Formula & Space group & System & Theory & Remark & Calculated band gap [eV] & experiment \\
\hline
W$_{2}$Mo & Cmmm & - & HSE06 hybrid DFT & - & 0.00 & - \\
Co$_{3}$IrSi$_{2}$ & Pmc2$_{1}$ & - & r2SCAN meta-GGA & - & 0.00 & - \\
RbMgAgTe$_{2}$ & I-4m2 & - & HSE06 hybrid DFT & - & 2.31 & - \\
Ba$_{3}$Zr$_{2}$VO$_{9}$ & C2/m & - & HSE06 hybrid DFT & - & 2.65 & - \\
VCrRh2 & P4/mmm & - & r2SCAN meta-GGA & - & 0.00 & - \\
Tl2Cd23Be5S30 & P1 & - & r²SCANh & - & 0.99 & - \\
SiSH$_{2}$ & Cm & - & DSH & - & 3.38 & - \\
Y$_{6}$SbTe$_{3}$S$_{2}$ & C2/m & - & r²SCAN+rVV10 & - & 0.00 & - \\
SrCuMnGe$_{2}$ & I-4m2 & uniaxial [001] strain of +2% & HSE06 hybrid DFT & - & 0.00 & - \\
In3Ga2AsP4 & R3m & - & r2SCAN meta-GGA & - & 0.55 & - \\
K$_{3}$Na$_{2}$PuO$_{6}$ & C2/m & - & HSE06 hybrid DFT & - & 3.49 & - \\
Zr$_{2}$TiPd$_{2}$Ni$_{2}$As$_{4}$ & Pm & biaxially strained by -1.5% in the (001) plane & r2SCAN meta-GGA & - & 0.00 & - \\
SiCl$_{3}$ & R-3 & shear strain of +1.5% between the [1-100] and [11-20] directions & HSE06+D3 & - & 6.40 & - \\
ZnIrF$_{6}$ & R-3 & - & HSE06 hybrid DFT & - & 2.10 & - \\
C$_{13}$H$_{23}$BrO & P2$_{1}$ & - & HSE06 hybrid DFT & - & 5.55 & - \\
Pb$_{2}$CdS$_{3}$ & Pnma & - & DD-r²SCANH with spin-orbit coupling & - & 1.77 & - \\
Rb$_{2}$SnCl$_{4}$F$_{2}$ & C2/m & - & HSE06 hybrid DFT & - & 4.79 & - \\
ordered Ba$_{0.5}$Ca$_{0.5}$NiSi & P4mm & - & DFT (PBEsol) & - & 0.00 & - \\
FeCo5 & P-3m1 & (10-10) surface, 6.8 Å film & HSE06 hybrid DFT & - & 0.00 & - \\
pyrite-type NiS$_{2}$ & Pa-3 & structure relaxed at the r²SCAN level & HISS & - & 3.07 & band gap 0.5 eV (cubic pyrite, optical spectroscopy) \\
Cs$_{2}$NaSbClF$_{5}$ & I4mm & - & mBJ & - & 4.66 & - \\
Hf$_{2}$ZrS$_{6}$ & Cm & uniaxial [100] strain of +2% & r²SCAN0 & - & 2.67 & - \\
LaCd$_{3}$ & P6$_{3}$/mmc & - & HISS & - & 0.00 & - \\
ZrTe & P6$_{3}$mc & - & MGGAC & doubtful: the gap is so narrow that the bands may be crossed or inverted & 0.10 & - \\
Ta$_{2}$W$_{3}$ & R-3m & - & r²SCAN+SOC & - & 0.00 & - \\
KAsF$_{6}$ & R-3 & uniaxial [0001] strain of -3% & DD-PBE0 & - & 12.39 & - \\
Rb$_{3}$SmY$_{2}$Se$_{6}$ & C2/m & - & HSE06 hybrid DFT & 4f levels left out & 2.73 & - \\
Mg$_{2}$C & Fm-3m & (111)-oriented surface, 15.7 Å thick layer & HSE06 hybrid DFT & - & 1.45 & - \\
KMgAl3TiSi2O12 & C2 & - & HSE06 hybrid DFT & - & 5.12 & - \\
Zn$_{2}$YSnN & P4/mmm & - & HSE06 hybrid DFT & - & 0.00 & - \\
V$_{2}$CoNiSi$_{2}$ & P-3m1 & SL with (m, n) = (2, 2) & HSE06 hybrid DFT & - & 0.00 & - \\
RbLi2AsI6 & R-3, #148 & - & HSE06 hybrid DFT & - & 3.35 & - \\